First-principles data

AsBrZn2 in I-42d / DFT-PBEsol / volume per atom 24.4 Å^3/atom
Fd-3m Mg2GeO4(110) on P63/m Ba4Ta2O9(10-10), fit 2 / r2SCAN+rVV10 with HSE06 band edges / valence-band edge of Mg2GeO4 above that of Ba4Ta2O9 -2.36 eV / conduction-band edge of Mg2GeO4 above that of Ba4Ta2O9 -2.71 eV
P-3m1 La2O3(0001) deposited on F-43m GaAs(111)A, coincidence cell 2 / r2SCAN+rVV10 with HSE06 band edges / valence-band edge of La2O3 above that of GaAs -3.14 eV / conduction-band edge of La2O3 above that of GaAs 0.832 eV
CrF6K2Na in Fm-3m / r2SCAN+U / μ_Cr 2.40 μ_B
Ce3In in Pm-3m, dilute Si dopant / DFT-r2SCAN (remark: it replaces In) / solution energy referenced to the solute chemical potential at saturation 0.23 eV / volume change -19.9 Å³ per solute atom / solute magnetic moment -0.1 μ_B
In4Te3 in Pnnm / DFT-r2SCAN / length of lattice vector a 12.968 Å / b lattice parameter 16.069 Å / unit-cell parameter c 4.460 Å; vs expt.: a = 12.749 Å (single crystal, single-crystal X-ray diffraction, on the paper's own axes)
AuInO2 in P6_3/mmc / DFT-r2SCAN / volume per atom 14.8 Å^3/atom
NpO12Pu6 in R-3 / DFT-r2SCAN / ΔEf -3.55 eV/atom
Li3FeCuH6 in R-3m / r2SCAN shifted to the HSE06 gap / long-wavelength refractive index 2.07 / high-frequency dielectric constant 4.28 / index of refraction at 589 nm 2.17 / long-wavelength refractive-index anisotropy 0.231 / 589 nm birefringence 0.285 / Abbe number 14
Sr2AuAl7 in P4mm, Zn substituting for Al (site 1 of 5), 1 in 28 / r2SCAN+rVV10 / near-Fermi-level density of states (DOS, window half-width ≈ 0.4 eV) 0.285 states/eV per atom
C2CoNp in Amm2 / DFT-r2SCAN / principal EFG component Vzz at the Co site 6.36 ×10²¹ V/m² / Co quadrupolar asymmetry parameter ηQ 0.47 / magnitude of the Co quadrupole coupling constant 64.6 MHz / highest nuclear quadrupole resonance frequency of cobalt 13.5 MHz / principal EFG component Vzz at the C site -2.22 ×10²¹ V/m² / C quadrupolar asymmetry parameter ηQ 0.92
ordered Sn0.75Ge0.25 in I-42d / AM05 / near-Fermi-level density of states (DOS, window half-width ≈ 0.2 eV) 0.499 states/eV per atom